Calculated properties

DFT (PBEsol) gives triclinic LiBaBiI5Cl [P1] a mean bond length at the I site for 3-fold coordination of 3.162 Å.

r²SCAN+rVV10 predicts that trigonal ZrTaAsS [P3m1] has an average volume per atom of 17 Å³/atom.

PET-MAD-S 1.6 (machine-learned potential) predicts that Sn3Ge6Si5 [R3m] has a shear modulus (VRH average) of 35.30 GPa, an isotropic Young's modulus in the Voigt–Reuss–Hill (VRH) scheme of 89.44 GPa, an elastic stiffness coefficient c11 of 114.0 GPa, an elastic stiffness coefficient c12 of 40.88 GPa, an elastic stiffness coefficient c13 of 33.88 GPa and an elastic stiffness coefficient c33 of 130.0 GPa.

DFT (r2SCAN) gives orthorhombic Sc3SbSe2 [Immm] a density of 5.20 g cm⁻³, an energy above the lowest-energy combination of other phases of 44 meV/atom, a cohesive energy per atom of 4.84 eV per atom and a D(EF) of 0.53 per eV per atom.

hybrid DFT (HSE06) gives RbBiBe2Cl8 [R-3] a theoretical smallest valence-to-conduction band separation at the same k-point of 4.59 eV, a theoretical fundamental gap including spin–orbit effects of 3.32 eV and a theoretical smallest same-k valence-to-conduction gap with SOC of 3.41 eV.

hybrid DFT (HSE06) gives non-crystalline Ge40Se28.8Si17S14.2 (remark: a learned potential made the glass) a theoretical bandgap energy with band tails omitted of 1.766 eV.

DFT (r2SCAN) gives monoclinic LiAg3Ru2O6 [C2/m] a F_vib including zero-point energy at 50 K of 59 meV/atom, a F_vib including zero-point energy at 100 K of 57 meV/atom, a F_vib including zero-point energy at 200 K of 46 meV/atom, a F_vib including zero-point energy at 298 K of 26 meV/atom, a F_vib including zero-point energy at 600 K of -70 meV/atom and a F_vib including zero-point energy at 1000 K of -254 meV/atom.

r²SCAN with HSE06 band edges predicts that a F atom occupying an O lattice site in hexagonal Sr2(NO3)(OH)3 [P-62m] (3f position, fractional coordinates 0.81, 0, 0, host decomposition products as atomic reservoirs) has a ΔHf (EF = E_VBM + Eg/2) of 2.15 eV.

hybrid DFT (HSE06) gives triclinic ScPaHf23Si7O64 [P1] a theoretical energy band gap of 5.5 eV.

DFT (r2SCAN) gives rhombohedral Li3Y3SnS8 [R-3m] an average partial charge on lithium by Bader partitioning of 0.91 e, an average partial charge on yttrium by Bader partitioning of 2.04 e, an average partial charge on tin by Bader partitioning of 1.70 e and an average partial charge on sulfur by Bader partitioning of -1.32 e.

DFT (r2SCAN) gives triclinic V5Mo2Cr2 [P-1] an electric field gradient (EFG) Vzz at molybdenum nuclei of -2.70 ×10²¹ V/m², a Mo quadrupolar asymmetry parameter ηQ of 0.25, a size of the Mo NMR quadrupolar coupling CQ of 1.44 MHz, a highest NQR transition frequency for Mo of 0.426 MHz, an electric field gradient (EFG) Vzz at chromium nuclei of -0.38 ×10²¹ V/m² and a Cr quadrupolar asymmetry parameter ηQ of 0.68.

Measurements on SiO2 (P1) find a volume of 14.74 Å³/atom (diffraction). DFT (r2SCAN) predicts that triclinic SiO2 [P1] has an average volume per atom of 17 Å³/atom.

WC gives cubic Sc3AlO [Pm-3m] (biaxial ε∥ = +3%, (111) plane) an electronic DOS in a window of about ±0.2 eV centered on the Fermi energy of 0.732 states/eV per atom.

r²SCAN + spin-orbit coupling predicts that electrons in CuMo2SbO8 [C2/c] (remark: The undoped crystal's own electrons and holes change the coefficient by 10 μV/K or more up to 10¹⁸ per cm³ at 600 K and up to 10²⁰ at 900 K, and the second set's often at heavier doping and lower temperature too. Those values hang on the gap, and on giving electrons and holes the same relaxation time. r2SCAN usually makes a gap too narrow. HSE06 gives these bands a gap of 1.51 eV) has a maximum power factor divided by relaxation time at room temperature of 10 ×10¹⁰ W/(m K² s), a maximum power factor divided by relaxation time at 600 K of 17 ×10¹⁰ W/(m K² s) and a maximum power factor divided by relaxation time at 900 K of 20 ×10¹⁰ W/(m K² s).

r²SCAN + spin-orbit coupling predicts that holes in LiCuO [I4/mmm] (remark: The undoped crystal's own electrons and holes change the coefficient by 10 μV/K or more up to 10¹⁸ per cm³ at 900 K, and the second set's often at heavier doping and lower temperature too. Those values hang on the gap, and on giving electrons and holes the same relaxation time. r2SCAN usually makes a gap too narrow. HSE06 gives these bands a gap of 2.29 eV) has a maximum power factor divided by relaxation time at room temperature of 5.7 ×10¹⁰ W/(m K² s), a maximum power factor divided by relaxation time at 600 K of 12 ×10¹⁰ W/(m K² s) and a maximum power factor divided by relaxation time at 900 K of 19 ×10¹⁰ W/(m K² s).

r²SCAN and r²SCAN+rVV10 predicts that orthorhombic DyCo(CN)6·4H2O [Cmcm] has a maximum polar-mode LO frequency ωLO of 3751 cm-1.

DFT (r2SCAN) predicts that the (210) face of cubic Cs6BaCl8 [Fm-3m] has a surface energy per unit area of 0.2 J m⁻².

r²SCAN+rVV10 with HSE06 band edges gives a barium hexafluorosilicate (11-20) (R-3m)/copper gallium sulfide (101) (I-42d) stack a valence band step from CuGaS2 to BaSiF6 of -5.10 eV and a conduction band step from CuGaS2 to BaSiF6 of 3.03 eV.

DFT (r2SCAN) gives orthorhombic Ca2CoNi2As3 [Immm] an avg. Bader vol. (Ca) of 13.0 Å³, an avg. Bader vol. (Co) of 13.1 Å³, an avg. Bader vol. (Ni) of 15.8 Å³ and an avg. Bader vol. (As) of 22.2 Å³.

SevenNet-0 (machine-learned potential) gives tetragonal CaGd2InS [P4/mmm] (remark: not the ground state) a formation energy per atom of -0.9 eV per atom.

r²SCAN+rVV10 shifted to the HSE06 gap predicts that CsDyZnSe3 [Cmcm] has a refractive index along the a axis at 589 nm of 2.47, a real part of the refractive index for E ∥ b at 589 nm of 2.33 and an index of refraction for c-polarized light (589 nm) of 2.48.

hybrid DFT (HSE06) gives RbAgMn2Br8 [P-3] a theoretical energy band gap of 0.2 eV.

DFT (r2SCAN) gives orthorhombic Zr6Ir5Cu [Immm] an average partial charge on zirconium by Bader partitioning of 1.66 e, an average partial charge on iridium by Bader partitioning of -1.83 e and an average partial charge on copper by Bader partitioning of -0.80 e.

GFN1-xTB (tight binding) predicts that orthorhombic Ga4AlP4Sb [Imm2] (-3% biaxial strain in (001), no Poisson relaxation) (remark: without LO-TO splitting) has an ω_max(Γ) of 472 cm-1.

hybrid DFT (HSE06) predicts that tetragonal MgGa2GeN4 [I-42m] (uniaxially strained by -1.5% along [001]) has an average lateral strain of 0.563 %.

DFT (r2SCAN) gives rhombohedral ordered Ba0.5Sr0.5O [R-3m] a density of 5.51 g cm⁻³ and an energy above the lowest-energy combination of other phases of 29 meV/atom.

DFT (LDA) predicts that orthorhombic SrPtGe3 [Fmm2] has an electronic DOS in a window of about ±0.4 eV centered on the Fermi energy of 0.321 states/eV per atom.

DFT (r2SCAN) gives tetragonal TiRh5As [P4/mmm] a bulk modulus B0 of 227 GPa.

DFT (r2SCAN) predicts that Cu2Al2SO3 [Pm] (remark: doubtful) has a direction-averaged optical dielectric constant of 6.097 and a zero-frequency electronic refractive index (directional average) of 2.469.

DFT (r2SCAN) gives the (0001) surface of LaRh3B2 [P6/mmm] (ending in half a plane of Rh over LaB2) a direction-averaged surface stress (tensile positive) of -0.8 N/m.

r²SCAN+D3(BJ)+SOC gives a S atom occupying a Se lattice site (site 7 of 7) in trigonal Pt3ZrTeSe7 [P3m1] (sublattice concentration 1/21) (remark: doubtful: the average over energy may be far from the value at the Fermi level itself, and can even change the other way) an electronic DOS in a window of about ±0.4 eV centered on the Fermi energy of 0.226 states/eV per atom.

hybrid DFT (HSE06) predicts that tetragonal Zn2GeSiP4 [I-4] has a theoretical energy band gap of 1.9 eV.